Formula  Space group  Case  expt.  Theory  Remark  Result
TlCl  Cmmm  -  TlCl (Pm-3m): volume 29.68 Å³/atom (diffraction)  DFT (r2SCAN)  -  volume 31 A^3/atom
YbHg intermetallic  Pm-3m, #221  -  -  DFT (r2SCAN)  -  DOS(E_F) (with SOC) 1.66 per eV per atom
ilmenite-type VCuO3  R-3, #148  Mg on the Cu site, in the growth regime where the defect forms most readily  -  r2SCAN with HSE06 band edges  further charges may be stable  formation energy in the +1 charge state with the Fermi level at the valence band maximum -0.62 eV; formation energy in the 0 charge state with the Fermi level at the valence band maximum 0.81 eV
strontium monoaluminate  P2_1, #4  native Al interstitial  -  r2SCAN with HSE06 band edges  further charges may be stable  0–0 transition energy for hole capture starting from charge state +1 3.95 eV; reorganisation energy λ for hole capture by a centre of charge +1 1.26 eV; mean phonon energy of the q → q + 1 hole-capture transition with q = +1 68 meV; lower-bound Huang-Rhys factor for capture of a hole by the defect with charge +1 18.7; crossing-point barrier for nonradiative multiphonon hole capture by the center in charge state +1 1.43 eV; emission peak energy for radiative hole capture in charge state +1 2.68 eV
YCuSi2 (yttrium copper silicide)  P2_1/m, #11  -  -  DFT (r2SCAN)  -  (ρλ)_max (worst transport axis) 55.5 ×10⁻¹⁶ Ω m²
SrCo4B4  P42/n  -  -  DFT (r2SCAN)  -  logarithmic volume derivative of the magnetic moment 1.47; hydrostatic bulk modulus 194 GPa
YCaSeS  R3m, #160  -  -  MS2  -  N(E) within ~0.2 eV of E_F 0.348 states/eV per atom; Fermi-surface average of v_F 6.243 10⁵ m/s
ZrRh3/3C-SiC(110) Schottky contact  -  -  -  r2SCAN with HSE06 band edges  this method failed its lab check  n-type barrier height 0.70 eV; p-type barrier height 1.52 eV
Y3Al4  Immm  -  -  DFT (r2SCAN)  -  ρ_calc 3.85 g/cm^3; ΔE vs. competing phases 26 meV atom⁻¹; cohesive energy E_c 4.32 eV/atom; D(E_F) 0.48 per eV per atom
Ca2WO5  P21/c  -  -  DFT (r2SCAN)  -  shear modulus G 62.7 GPa; Young's modulus (Y) 161 GPa; ν 0.28; ρ_calc 5.56 g/cm^3; hydrostatic bulk modulus 122 GPa; elastic anisotropy index Aᵁ 0.65
layered α-lithium aluminium oxide  -  -  -  DFT (r2SCAN)  -  shear modulus G 115 GPa; Young's modulus (Y) 278 GPa
stannum indium sulfide  R3m, #160  electrons  -  HSE06 + spin-orbit coupling  -  Seebeck coefficient S at T = 600 K and doping concentration 1e+18 cm⁻³ -350 μV K⁻¹; Seebeck coefficient S at T = 600 K and doping concentration 1e+19 cm⁻³ -168 μV K⁻¹; Seebeck coefficient S at T = 600 K and doping concentration 1e+20 cm⁻³ -53 μV K⁻¹
Y7Te2 (yttrium telluride)  Pnma, #62  -  -  r2SCAN+rVV10  -  average Bader charge of Y 0.50 e; average Bader charge of Te -1.66 e
CsAuSe3 (cesium gold selenide)  C2/c, #15  -  -  HSE06 + spin-orbit coupling  -  intrinsic Seebeck coefficient at 900 K with DOS scattering -790 μV K⁻¹
X1 phase yttrium oxyorthosilicate  -  -  Y2SiO5 (X2, C2/c): bulk modulus 108 GPa (ceramic)  DFT (r2SCAN)  -  pressure coefficient dω/dp of the highest optical phonon 6.8 cm-1/GPa; γ_i of the highest-frequency mode 0.98; min. Grüneisen γ (modes ≥ 50 cm-1) -4.0; bulk modulus B 150 GPa
Ag3As2O7  C2/c  -  -  DFT (r2SCAN)  -  B_0 47 GPa
hexagonal trilithium phosphide  P6_3/mmc, #194  -  -  DFT (r2SCAN)  -  average on-site force constant of Li 51 N/m; average on-site force constant of P 104 N/m
BaFeCr2O8  C2/m  -  -  r2SCAN+U  -  O 2p electron count per atom (filled states) 4.8; barycentre of the filled part of the O 2p band referenced to the valence band edge E_v -4.25 eV
KNbS2 (potassium niobium sulfide)  P6_3/mmc, #194  O on the S site, in the growth regime where the defect forms most readily  -  r2SCAN with HSE06 band edges  -  formation energy in the 0 charge state with the Fermi level at the valence band maximum 1.16 eV
strontium acetylide-I  -  electrons  -  HSE06 + spin-orbit coupling  -  Seebeck coefficient S at T = 900 K and doping concentration 1e+18 cm⁻³ -616 μV K⁻¹; Seebeck coefficient S at T = 900 K and doping concentration 1e+19 cm⁻³ -419 μV K⁻¹; Seebeck coefficient S at T = 900 K and doping concentration 1e+20 cm⁻³ -227 μV K⁻¹; Seebeck coefficient S at T = 900 K and doping concentration 1e+21 cm⁻³ -76 μV K⁻¹
BiCuOSe  P4/nmm  Bi vacancy  -  r2SCAN with HSE06 band edges  -  charge-state transition level (1-/0) referenced to the VBM 0.00 eV; charge-state transition level (1-/0) under the CBM 1.13 eV; charge-state transition level (2-/1-) referenced to the VBM 0.00 eV; charge-state transition level (2-/1-) under the CBM 1.13 eV; charge-state transition level (3-/2-) referenced to the VBM 0.01 eV; charge-state transition level (3-/2-) under the CBM 1.12 eV
dititanium trisulfate  P-1, #2  -  -  hybrid DFT (HSE06)  -  computed min. direct gap 2.91 eV
Mg0.378Zn0.622Te  F-43m  random alloy  -  r2SCAN+rVV10  -  E_mix 15.8 meV atom⁻¹; mixing enthalpy interaction parameter 0.134 eV per shared site; ρ_calc 4.91 g/cm^3; unit-cell volume increase over the Vegard value 0.0 %
MgZrPd2Bi2 intermetallic  I-42d, #122  -  -  DFT (r2SCAN)  -  vibrational free energy F_vib at T = 50 K 24 meV atom⁻¹; vibrational free energy F_vib at T = 100 K 19 meV atom⁻¹; vibrational free energy F_vib at T = 200 K -5 meV atom⁻¹; vibrational free energy F_vib at T = 298 K -39 meV atom⁻¹; vibrational free energy F_vib at T = 600 K -190 meV atom⁻¹; vibrational free energy F_vib at T = 1000 K -450 meV atom⁻¹